Computed values

Li5Au6Al [P2/m] by r²SCAN -> bulk elastic modulus 74 GPa
Ca$_5$B$_3$N$_6$ [Im$\bar{3}$m] by r²SCAN+rVV10 -> bulk elastic modulus 98 GPa
Ba$_2$Ge$_4$Te$_3$Se$_7$ [R32] by r²SCAN+rVV10 -> bulk elastic modulus 29 GPa
Sn5Te6 [C2/m] by r²SCAN+rVV10 -> bulk elastic modulus 38 GPa
palladium tin sulfide (PdSnS$_4$) [C2/m] by r²SCAN+rVV10 -> bulk elastic modulus 45 GPa
lanthanum yttrium nickel germanide (LaYNi$_2$Ge$_4$) [Amm2] by r²SCAN -> bulk elastic modulus 105 GPa
Pd$_2$Au$_3$CuSn$_6$ intermetallic [P$\bar{3}$m1] by PET-OMat-S (machine-learned potential) -> bulk elastic modulus 79 GPa
Zn$_3$AuPtPdZr$_3$ [P$\bar{6}$] by r²SCAN -> bulk elastic modulus 143 GPa
MnNi$_6$In intermetallic [P4/mmm] by r²SCAN -> bulk elastic modulus 177 GPa
VNi$_5$Zn$_2$ intermetallic [I4/mmm] by r²SCAN -> bulk elastic modulus 199 GPa
Y4SnC2Bi [P-6m2] by r²SCAN -> bulk elastic modulus 84 GPa
lead(II) chromate [P2$_1$/c] by BEEF-vdW, Reuss's bound, as under hydrostatic pressure -> bulk elastic modulus 25 GPa [lab value: bulk modulus 57 GPa (powder, 295 K, X-ray diffraction in a diamond cell)]